LuTiO3Cl (#12); optB86b-vdW; enthalpy of formation -3.26 eV per atom
ScInN2 (P-4m2), +2.4% uniaxial strain along [001]; GGA-PBEsol; softest optical mode frequency at q = 0 (negative if unstable) 154.9 cm-1; Tr(κL)/3 at 300 K 54.59 W m⁻¹ K⁻¹; lattice contribution to the thermal conductivity normal to the c axis at 300 K 63.86 W m⁻¹ K⁻¹; κL,c(300 K) 36.05 W m⁻¹ K⁻¹; average κL at 300 K (isotopically pure) 54.86 W m⁻¹ K⁻¹
ordered Ta0.5Nb0.5Ir3 (#225); DFT-LDA; enthalpy of formation -0.66 eV per atom
KGaMo2O8 (P-3); r2SCAN meta-GGA; bulk elastic modulus 18 GPa
CeTh2O6 (#164); r2SCAN meta-GGA; density ρ 9.07 g/cc; E_hull (compound itself excluded from the hull) 7 meV atom⁻¹; cohesive energy (E_coh) 7.68 eV per atom
Mg2CdIn (#139); r2SCAN meta-GGA; enthalpy of formation -0.11 eV per atom
NaCrCl3 (#14); r²SCAN+rVV10; enthalpy of formation -1.71 eV per atom
TiWPtCu (#99); PET-OMAD-S (machine-learned potential) (remark: doubtful: the cell is unstable against strain in DFT); C44 105.2 GPa; isotropic Poisson ratio (VRH) 0.375
Ba3Ag2Ge2Te (#166); r2SCAN meta-GGA; density ρ 5.93 g/cc; cohesive energy (E_coh) 3.57 eV per atom; density of states at the Fermi level 0.169 per eV per atom
Y2C electride (#166); DFT-LDA; (ρλ)_ab 14.06 10⁻¹⁶ Ω m²; ρλ along the c-axis 26.85 10⁻¹⁶ Ω m²
chalcopyrite ZnGeAs2; r²SCAN with independent particles and r²SCAN's gap, at long wavelengths; static birefringence Δn (IPA) 0.052; long-wavelength refractive index (IPA) 3.73; vs expt.: refractive index = 3.5 (experimental value quoted from a compilation)
KLuInF7 (#38); r2SCAN meta-GGA; enthalpy of formation -3.51 eV per atom